Simulation summary

Q: What does HSE give for MgS in P6_3mc?
A: The computed band gap is 4.5 eV.

Q: What does HSE give for Na2AgPbF8 in Cmmm?
A: The computed band gap is 3.0 eV.

Task: estimate the r²SCAN result for K2LiAlCl6 in Fm-3m.
Answer: computed band gap 4.9 eV

Task: estimate the r²SCAN result for MoCu3 in P4/mmm.
Answer: computed band gap 0.0 eV

Task: estimate the r2SCAN+rVV10 result for Rb2NpS3 in C2/m.
Answer: computed band gap 1.2 eV

Task: estimate the HISS result for a (100) slab of Pd2Au5Ag2 in C2/m (8.5 Å film).
Answer: computed band gap 0.0 eV

Task: estimate the r²SCAN result for BaPt5Ge2 in Immm.
Answer: computed band gap 0.0 eV

Q: What does GGA-PBEsol give for Al2NiCu2 in I4/mmm?
A: The computed band gap is 0.0 eV.

Task: estimate the GW (G0W0 from r2SCAN) result for La2Sn2O7 in Fd-3m.
Answer: computed band gap 4.7 eV
Measurements on it find an optical gap of 3.93 eV (cubic, hydrothermal powder, 13 nm crystallites, from absorption edge, UV-vis diffuse reflectance).

Q: What does HSE give for ZnN2H4Te in P21?
A: The computed band gap is 3.4 eV.

Q: What does HSE give for Ca2Ni3PdSb4 in P-4m2?
A: The computed band gap is 0.0 eV.

Q: What does HSE06+D3(BJ) give for SbO2 in C2/m?
A: The computed band gap is 3.3 eV.
Experiment gives SbO2 (Pna21) a band gap of 3.26 eV (powder, UV-vis absorption at room temperature).

Q: What does HSE give for Ga5Al2As4Bi3 in R3m?
A: The computed band gap is 0.0 eV.

Q: What does r2SCAN+U+rVV10 give for V3IBr7 in Cm?
A: The computed band gap is 0.3 eV.

Q: What does DD-r2SCANH with spin-orbit coupling give for CuSi2P3 in P3_1?
A: The computed band gap is 0.7 eV.

Task: estimate the HSE result for Ba2SiP2 in P2_1/c.
Answer: computed band gap 0.8 eV

Task: estimate the r²SCAN result for chalcopyrite-type ZnSnSb2 (+1.2% biaxial strain in the (001) plane) (remark: doubtful: the gap is so narrow that the bands may be crossed or inverted).
Answer: computed band gap 0.0 eV
In the lab, unstrained ZnSnSb2 (chalcopyrite, I-42d) shows a band gap of 0.4 eV.

Task: estimate the HSE result for Ba4Ge3S9Cl2 in P63.
Answer: computed band gap 3.8 eV
In experiments on Ba4Ge3S9Cl2 (P63), the band gap is 2.91 eV (hexagonal).

Task: estimate the HSE result for Cu6S5Se in R3m.
Answer: computed band gap 0.0 eV

Q: What does r²SCAN give for Sc3Cu11 in Immm?
A: The computed band gap is 0.0 eV.

Q: What does r²SCAN give for PtNi2Ge in I-4m2?
A: The computed band gap is 0.0 eV.

Task: estimate the HSE result for FrBi(SeO4)2 in R-3.
Answer: computed band gap 4.8 eV

Q: What does HSE give for Cs2N2Br in C2/m?
A: The computed band gap is 1.2 eV.

Q: What does HSE give for AgIn3As2Te2 in P-4m2?
A: The computed band gap is 0.4 eV.

Q: What does evGW@r2SCAN give for AuScO2 in R-3m?
A: The computed band gap is 3.7 eV.

Task: estimate the HSE result for Ca2GdTaO6 in Pc.
Answer: computed band gap 6.0 eV

Q: What does HSE give for Rb4Ac3PuO8 in R-3m?
A: The computed band gap is 2.2 eV.

Q: What does HSE03 give for the (101) surface of RaMnSbF in P4/nmm (8.2 Å film) (remark: not the ground state)?
A: The computed band gap is 0.0 eV.

Task: estimate the HSE result for SmBi2O4I in P4/mmm (remark: 4f levels left out).
Answer: computed band gap 2.1 eV

Q: What does evGW0@PBEsol give for GaAl3N4 in Amm2 (+2% uniaxial strain along [100], other dimensions held)?
A: The computed band gap is 4.5 eV.
Experimentally, GaAl3N4 (alloy, P63mc) has a band gap of 5.2 eV (film, doped, 295 K, photoluminescence).

Task: estimate the r²SCAN result for a (001) slab of IrAg2Zn8 in Immm (11.3 Å film).
Answer: computed band gap 0.0 eV

Task: estimate the HSE result for Ga2SiO4F2 in Pnma.
Answer: computed band gap 6.1 eV